Calculated properties

Calculations on YPSe₃S (P-1) with r2SCAN and r2SCAN+rVV10 yield a static k value of 9.
With r2SCAN, we obtain for MgZnO2 (R-3m) a static k value of 16.
Calculations on C₁₄H₁₄CoN₂O₈ (P-1) with r2SCAN+rVV10 and HSE06 yield a static k value of 5.
With HSEsol, we obtain for SmScO₃ (Pnma) a static k value of 22. In the lab, it shows a static permittivity of 24 (capacitance at room temperature).